DFT results

r2SCAN+U run on CuGaMnO4 (P4122) finished: V/N = 10.3 Å³ per atom
r2SCAN run on KLuSe2 (P-3m1) finished: calculated band gap = 2.45 eV
r2SCAN+rVV10 with HSE06 band edges run on cubic sodium bromide (100)/cubic cesium fluoride (100) heterojunction finished: valence band offset ΔE_v (positive if lower in CsF) = 2.17 eV, conduction band offset ΔE_c (positive if lower in CsF) = 0.160 eV
HISS run on C2NZr3 (I4/mmm) finished: lowest ω_opt(Γ) (< 0 if imaginary) = 194.5 cm⁻¹
r2SCAN+rVV10 run on tantalum(110)–1L tin diselenide interface (remark: the sheet didn't stay whole) finished: unrelaxed separation energy per unit area = 6.394 J m⁻², monolayer–substrate separation = 1.88 Å, contact work function = 4.901 eV, ΔE_vac on adding the sheet = 0.741 eV
HSE06 run on AsNpTe (P21/m) finished: calculated band gap = 0.00 eV
PBEsol run on Au6InPd (I4/mmm) finished: lowest ω_opt(Γ) (< 0 if imaginary) = 49.87 cm⁻¹
r2SCAN + SOC run on OSc2Se2 (C2/m) finished: largest principal value of the undoped σ/τ tensor at 900 K = 0.0022 ×10¹⁸ per Ω m s, electrical conductivity divided by relaxation time (undoped, second-best conducting axis, 900 K) = 0.0017 ×10¹⁸ per Ω m s, undoped electrical conductivity over relaxation time along the third principal axis at 900 K = 0.0010 ×10¹⁸ per Ω m s
r2SCAN+D4 run on 2H-MoTe2 finished: shear elastic modulus = 28 GPa, elastic modulus = 67 GPa
rev-vdW-DF2 run on trigonal Bi2Pt (P31m) finished: V/N = 26.4 Å³ per atom; vs measured: Bi2Pt (Pa-3): volume = 25.08 Å³/atom (diffraction)
r2SCAN+rVV10 run on amorphous germanium-selenium-sulfur (40 at.% Ge, 26 at.% Se and 34 at.% S) (remark: a learned potential made the glass) finished: mass per unit volume = 3.734 g/cm^3, Young's modulus E = 23.265 GPa, CN_avg = 2.760, mean bond distance = 2.334 Å, ΔE_f = -0.217 eV atom⁻¹
HSE06 run on monoclinic HfO2, (Sr_Hf + Ti_Hf) complex finished: (2-/3-) triple acceptor level above the valence band = 4.42 eV, (2-/3-) triple acceptor level below the conduction band = 1.26 eV
r2SCAN run on GaHfSc2 (P4/mmm) finished: C_abs/V of a small sphere in water (400–700 nm) = 17 μm²/μm³, C_abs/V of a small sphere in water (700–1350 nm) = 5.7 μm²/μm³
r2SCAN run on MgIn2O4 (P4122) finished: B/G = 2.67, longitudinal speed of sound = 6.22 km/s, transverse sound velocity = 3.11 km/s, average sound speed v_avg = 3.49 km/s, θ_Debye = 447 K, glass limit of κ_lat = 1.3 W/m-K
r2SCAN+U run on Li2ZnMnCl6 (R3) finished: electron effective mass m_n* (density of states) = 0.62 m₀, effective conduction band density of states (300 K) = 1.2e+19 cm⁻³, E(next same-spin CB) − E(lowest CB) = 0.53 eV, m_h = 12 m₀, hole DOS effective mass = 13 m₀, effective DOS N_v (T = 300 K) = 1.2e+21 cm⁻³
r2SCAN run on Ti2Rh (I4/mmm) finished: mean vibrational wavenumber of the Ti sublattice = 244 cm⁻¹, mean vibrational wavenumber of the Rh sublattice = 151 cm⁻¹
r2SCAN run on CaOs2O6 (P-31m) finished: avg. spin mag. moment per Os (own + induced) = 2.39 Bohr magnetons
r2SCAN+rVV10 run on Im-3m Mo(110) on R-3m GeSb2Te4(0001) finished: minimum distance across the interface d_min = 2.69 Å, interfacial dipole shift = 0.197 eV
r2SCAN+SOC run on PdPtSn4 (P4/mmm) finished: density of states within about 0.2 eV of the Fermi energy = 0.357 states/eV per atom
G0W0 and the Bethe-Salpeter equation, for the lowest exciton, which may be dark or indirect run on Tl2TeBr6 (P4/mnc), on the r2SCAN+rVV10 structure (remark: estimated for the indirect exciton, with the direct one at 3.05 eV) finished: calculated E_g,opt = 2.83 eV; vs measured: optical gap = 2.06 eV (optical)
r2SCAN run on AlAu4Ca2Zn3 (P-4m2) finished: calculated SOC-corrected band gap = 0.00 eV
r2SCAN+rVV10 run on Sc2Te3 (Fddd) finished: V/N = 29.7 Å³ per atom; vs measured: volume = 29.41 Å³/atom (298 K, diffraction)
r2SCAN+rVV10 run on C28H12F4I2N2 (P-1) finished: mean Bader basin volume V_Bader of C = 10.4 Å^3, mean Bader basin volume V_Bader of H = 6.4 Å^3, mean Bader basin volume V_Bader of N = 15.4 Å^3, mean Bader basin volume V_Bader of I = 42.9 Å^3, mean Bader basin volume V_Bader of F = 16.2 Å^3
r2SCAN run on YScCr2B8 (Pmc21) finished: mean Bader basin volume V_Bader of Y = 12.2 Å^3, mean Bader basin volume V_Bader of Sc = 9.6 Å^3, mean Bader basin volume V_Bader of Cr = 9.3 Å^3, mean Bader basin volume V_Bader of B = 9.1 Å^3
LDA run on CrBr3 (R-3) finished: calculated minimum direct energy gap = 1.28 eV; vs measured: optical gap = 1.48 eV (1.6 K, photoluminescence)
r2SCAN+rVV10 run on Br6MgSr2 (P21/c) finished: V_zz at the Sr nucleus = -3.00 ×10²¹ V/m², strontium electric field gradient (EFG) asymmetry parameter = 0.28, Sr NQCC (absolute value) = 22.1 MHz, highest Sr NQR frequency = 3.66 MHz, V_zz at the Mg nucleus = 0.60 ×10²¹ V/m², magnesium electric field gradient (EFG) asymmetry parameter = 0.92
r2SCAN run on H6LaO6P3 (P-1) (remark: without LO-TO splitting) finished: highest-frequency Γ mode without LO–TO splitting = 2482 cm⁻¹
r2SCAN run on AuS2ScSeSn (Cmcm), 119Sn nuclear gamma resonance (NGR) spectrum finished: Sn Mössbauer isomer shift with respect to CaSnO3 or SnO2 = 3.31 mm/s, tin quadrupole splitting Δ = -1.49 mm/s, V_zz at the Sn nucleus = 17.5 ×10²¹ V/m², tin electric field gradient (EFG) asymmetry parameter = 0.41
r2SCAN run on monoclinic CaFeO3, (10-1) surface, 2 O termination above O finished: work function φ = 5.65 eV
r2SCAN run on Au2Mn (I4/mmm) finished: fractional change in magnetic moment per fractional change in volume = 0.31, B = 128 GPa
r2SCAN run on CaCu2Ga8 (I4/mmm), (100) surface finished: work function φ = 4.33 eV
r2SCAN run on Rh3RuSi4Y2 (P-4m2) finished: bulk modulus B_0 = 164 GPa